Simulation summary

Q: What does PBEsol+D3(BJ) give for triclinic I8Br3Cl in P1, no. 1 (remark: doubtful: it includes the strain energy of another functional's geometry)?
A: The enthalpy of formation is -0.54 eV per atom.

Task: estimate the r2SCAN result for monoclinic Ba3Sb2(PO4)4 in C2/c, no. 15.
Answer: enthalpy of formation -2.63 eV per atom

Q: What does optB86b-vdW give for O3-LiVO2?
A: The enthalpy of formation is -2.42 eV per atom.

Task: estimate the PBE+D3 result for spinel Si3N4.
Answer: enthalpy of formation -1.10 eV per atom
When Si3N4 (Fd-3m) is measured, the formation enthalpy is -1.149 eV/atom (powder, oxide melt drop solution calorimetry).

Task: estimate the vdW-DF-cx result for monoclinic Hf2Te in C2/m, no. 12.
Answer: enthalpy of formation -0.53 eV per atom

Task: estimate the PBEsol result for tetragonal MgZr4Co5 in P4/mmm, no. 123.
Answer: enthalpy of formation -0.25 eV per atom

Task: estimate the r2SCAN result for Bi2InO4F in C2/m.
Answer: enthalpy of formation -1.66 eV per atom

Task: estimate the SOGGA11 result for cubic V6GaSb in Pm-3, no. 200.
Answer: enthalpy of formation -0.22 eV per atom

Task: estimate the r2SCAN result for monoclinic CuInSe2 in C2/m, no. 12 (remark: doubtful: it includes the strain energy of another functional's geometry).
Answer: enthalpy of formation -0.37 eV per atom
When CuInSe2 (I-42d) is measured, the formation enthalpy is -200 kJ/mol, or -0.52 eV/atom.

Q: What does HSE06 give for tetragonal ordered Mg0.25Zn0.75BeTe2 in P-4, no. 81?
A: The enthalpy of formation is -0.59 eV per atom.

Task: estimate the r2SCAN result for trigonal TiPt2S6 in P-31m, no. 162 (remark: doubtful: it includes the strain energy of another functional's geometry).
Answer: enthalpy of formation -0.75 eV per atom

Q: What does optB88-vdW give for TiSnS3Se in Cm (remark: doubtful: it includes the strain energy of another functional's geometry)?
A: The enthalpy of formation is -0.95 eV per atom.

Q: What does HSE06 give for OsIr3 in Cmmm?
A: The enthalpy of formation is 0.03 eV per atom.

Task: estimate the r2SCAN+rVV10 result for triclinic Al(C4O4)(OH)·3H2O in P-1, no. 2.
Answer: enthalpy of formation -1.17 eV per atom

Task: estimate the r2SCAN result for BaIn6 in Cmcm.
Answer: enthalpy of formation -0.33 eV per atom

Q: What does HSE06 give for orthorhombic B3AlNAs3 in Amm2, no. 38?
A: The enthalpy of formation is -0.23 eV per atom.